Calculated properties

With r2SCAN, we obtain for monoclinic CdO3Zn2 [Cc, No. 9] a Bader partial charge averaged over Cd sites of 1.20 e, a Bader partial charge averaged over Zn sites of 1.27 e and a Bader partial charge averaged over O sites of -1.25 e.
With r2SCAN, we obtain for delta′-NbN [P63/mmc] an average volume of niobium atoms by Bader partitioning of 11.4 Å³ and an average volume of nitrogen atoms by Bader partitioning of 9.9 Å³.
With r2SCAN+SOC, we obtain for hole carriers in trigonal Ga3Ge2O14SbSr3 [P321, No. 150] (remark: The holes are so heavy that they may hop rather than move in bands, which the calculation assumes) a Seebeck coefficient at 300 K and a carrier concentration of 1e+18 cm⁻³ of 776 uV/K, a Seebeck coefficient at 300 K and a carrier concentration of 1e+19 cm⁻³ of 578 uV/K, a Seebeck coefficient at 300 K and a carrier concentration of 1e+20 cm⁻³ of 380 uV/K and a Seebeck coefficient at 300 K and a carrier concentration of 1e+21 cm⁻³ of 182 uV/K.
Calculations on orthorhombic PrRhSi2 [Cmcm, No. 63] with r2SCAN yield an average volume per atom of 18.9 Å^3/atom.
Calculations on CsNaPuF6 [P-31c] with r2SCAN+U yield a total magnetic moment per atom of 0.44 μB per atom.
With r2SCAN, we obtain for tetragonal AlCuPdZn [P4mm, No. 99] a Drude plasma energy ħΩ_p of 8.07 eV, a r.m.s. Fermi speed of 11.2 ×10⁵ m/s, a ρλ of 8.59 ×10⁻¹⁶ Ω m², a minimum unscreened plasma frequency of 7.88 eV, a maximum plasma frequency of 8.16 eV and a ρ0λ along the best axis of 8.40 ×10⁻¹⁶ Ω m².
Calculations on tetragonal Ru4Sc3V [P4/mmm, No. 123] with r2SCAN yield an ε2 at 3 eV excluding the intraband (Drude) term of 21 and an ε2 at 5 eV excluding the intraband (Drude) term of 13.
Calculations on cubic Co7Ru [Fm-3m, No. 225] with r2SCAN yield an average volume of cobalt atoms by Bader partitioning of 11.0 Å³ and an average volume of ruthenium atoms by Bader partitioning of 14.7 Å³.
Calculations on orthorhombic MgSiN2(100) grown on cubic Ca3BiN(100) with r2SCAN+rVV10 with HSE06 band edges yield a barrier height for holes going from MgSiN2 to Ca3BiN of -3.51 eV and a barrier height for electrons going from Ca3BiN to MgSiN2 of 1.37 eV.
With r2SCAN, we obtain for cubic InS4Sc2 [Fd-3m, No. 227] a density of 3.49 g/cm³, a decomposition energy (negative if stable) of 59 meV/atom, a cohesive energy (E_coh) of 4.89 eV atom⁻¹ and a D(EF) of 0.43 per eV per atom.
Calculations on monoclinic C5H8F4N2O [C2/c, No. 15] with r2SCAN+D3(BJ) yield a lattice constant a of 10.12 Å, a b of 10.52 Å, a lattice parameter c of 6.784 Å, a density of 1.802 g/cm³, an avg. NN distance rNN of 1.228 Å and an angle between the a and c axes of the conventional cell of 106.2 deg. As measured, it has a = 10.33, b = 10.607, c = 6.864 Å (93 K, on the paper's own axes).
Calculations on electron transport in rhombohedral LaLuO3 [R-3c, No. 167] with r2SCAN+SOC (remark: The electrons are so heavy that they may hop rather than move in bands, which the calculation assumes) yield a peak relaxation-time-normalized power factor at 300 K of 13 ×10¹⁰ W/(m K² s), a peak relaxation-time-normalized power factor at 600 K of 12 ×10¹⁰ W/(m K² s) and a peak relaxation-time-normalized power factor at 900 K of 11 ×10¹⁰ W/(m K² s).
With r2SCAN+U, we obtain for La2CoRuO6 [P21/c] a shear modulus of elasticity of 53.9 GPa, a modulus of elasticity in tension of 146 GPa, a Poisson ratio of 0.35, a density of 7.08 g/cm³, a bulk modulus B of 165 GPa and a universal anisotropy index A^U of 0.48.
With r2SCAN+U, we obtain for tetragonal F7KNi2Tl2 [I4/mmm, No. 139] an n-type DOS effective mass of 2.7 mₑ, an effective density of states in the conduction band at 300 K of 1.1e+20 cm⁻³, a gap to the next-higher conduction band in the same spin channel of 0.00 eV, a hole effective mass mp* of 2.0 mₑ, a valence band DOS mass of 5.9 mₑ and a valence band effective density of states Nv at 300 K of 3.6e+20 cm⁻³.
Calculations on orthorhombic Au2CaSe4Sn [I222, No. 23] with r2SCAN+rVV10 yield an average volume per atom of 27.1 Å^3/atom.
Calculations on rhombohedral Fe3Cm(BO3)4 [R32, No. 155] with HSE06 yield a calculated electronic band gap of 3.74 eV.